cubic Cd1 Hg1 Li2 (space group Fm-3m) by PBEsol with the coupling to phonons -> Sommerfeld constant γ 4.35 mJ/(mol K²)
L12 Pt3Pb by DFT-LDA (remark: without LO-TO splitting) -> ω_max(Γ) 162 1/cm
rhabdophane-type LaPO4 by PET-MAD, quasi-harmonic to first order (on a structure that the potential relaxed and DFT didn't) -> average linear thermal expansion coefficient at 300 K (machine-learning potential) 3.8 ×10⁻⁶ K⁻¹, average coefficient of linear thermal expansion between 300 and 1000 K from a machine-learned interatomic potential 4.8 ×10⁻⁶ K⁻¹, mean Grüneisen constant at 300 K using a machine-learned force field 0.58, MLIP-predicted coefficient of thermal expansion αa at 300 K 1.8 ×10⁻⁶ K⁻¹, αb (300 K, MLIP) 1.8 ×10⁻⁶ K⁻¹, thermal expansion coefficient along the c axis at 300 K from a machine-learned potential 7.7 ×10⁻⁶ K⁻¹ [observed: LaPO4 (P21/c): linear thermal expansion coefficient = 10 10⁻⁶/K (polycrystal, 293 to 1273 K); LaPO4 (monazite, P21/c): linear thermal expansion coefficient = 10.5 10⁻⁶/K]
hexagonal Mo3 Pd1 Ru4 (space group P-6m2) by r²SCAN -> density 11.52 g/cm³, formation energy with respect to competing phases 73 meV/atom, crystal binding energy relative to isolated atoms 5.74 eV/atom, D(EF) 0.73 per eV per atom
monoclinic Be1 Na1 O4 P1 (space group P21/c) by r²SCAN+rVV10 -> E_form -2.7 eV/atom
orthorhombic O16 Sn3 Sr8 Ti1 (space group Immm) by r²SCAN (remark: or more) -> effective electron mass mn* in the direction of largest mass 50 m_e
full-Heusler LiIrGa2, at 3 GPa by GGA-PBEsol -> computed electronic band gap 0.0 eV [observed: LiIrGa2 (Fm-3m) at ambient pressure: band gap = 0 eV (a metal, no gap)]
tetragonal Al1 As2 B1 (space group P-4m2) by GGA-PBE -> V/N 18 Å³ per atom